Experimental results

| compound | conventional cell volume, measured |
|---|---|
| SiF4 (I-43m, 10 atoms per cell, 128 K) | 158.3 Å³, or 15.83 Å³ per atom |
| Sn2P2O7 (P-1, 44 atoms per cell, 293 K, diffraction) | 668.2 Å³, or 15.19 Å³ per atom |
| U(SiIr)2 (P4/nmm, 10 atoms per cell, single crystal, 295 K, single-crystal XRD) | 163.8 Å³, or 16.38 Å³ per atom |
| BH7N2 (Pbcn, Z = 8, 95 K, diffraction) | 625.4 Å³, or 7.82 Å³ per atom |
| Ba2CuIO2 (P21/m, 24 atoms per cell, diffraction) | 674.3 Å³, or 28.10 Å³ per atom |
| Cr2CdS4 (Fd-3m, 56 atoms per cell, diffraction) | 1067 Å³, or 19.05 Å³ per atom |
| La3Si2 (P4/mbm, Z = 2) | 278.7 Å³, or 27.87 Å³ per atom |
| Pb6Bi4(SiO4)6 (apatite, P63/m, Z = 1) | 596.9 Å³, or 14.92 Å³ per atom |
| NaCu4As3O12 (C2/c, Z = 4, diffraction) | 961.4 Å³, or 12.02 Å³ per atom |
| H9CN5Cl2 (P21/c, 68 atoms per cell, 293 K, diffraction) | 661.3 Å³, or 9.72 Å³ per atom |
| Gd2Ni7 (rhombohedral 3R, Gd2Co7-type, R-3m, hexagonal axes, 54 atoms per cell, powder XRD) | 774.9 Å³, or 14.35 Å³ per atom |
| K2RbPdF5 (P4/mbm, 18 atoms per cell) | 329.9 Å³, or 18.33 Å³ per atom |
| SrPd5 (P6/mmm, 6 atoms per cell, diffraction) | 112 Å³, or 18.66 Å³ per atom |
| SiC (3C polytype (zincblende), F-43m, Z = 4, single crystal, X-ray diffraction) | 82.71 Å³, or 10.34 Å³ per atom |
| Ba2Ti13O22 (Cmce, Z = 4, diffraction) | 1658 Å³, or 11.20 Å³ per atom |
| CoNiSn (Ni2In type, P63/mmc, 6 atoms per cell) | 75.63 Å³, or 12.61 Å³ per atom |
| IrSn (NiAs type, P63/mmc, Z = 2, 298 K) | 76.68 Å³, or 19.17 Å³ per atom |
| Ce3InFeS7 (P63, 24 atoms per cell, 173 K, diffraction) | 546.2 Å³, or 22.76 Å³ per atom |
| LaInCu2 (Fm-3m, Z = 4, diffraction) | 320.7 Å³, or 20.04 Å³ per atom |
| Co19Zr5P12 (P-62m, 36 atoms per cell) | 439.9 Å³, or 12.22 Å³ per atom |
| Pa (tI2, I4/mmm, 2 atoms per cell) | 49.88 Å³, or 24.94 Å³ per atom |
| CH3O2N4 (Pna21, Z = 8, 173 K, diffraction) | 748.6 Å³, or 9.36 Å³ per atom |
| ZnO (wurtzite, P63mc, 4 atoms per cell, ceramic, synchrotron powder XRD) | 47.69 Å³, or 11.92 Å³ per atom |
| YBi2ClO4 (P4/mmm, Z = 1, diffraction) | 131.7 Å³, or 16.46 Å³ per atom |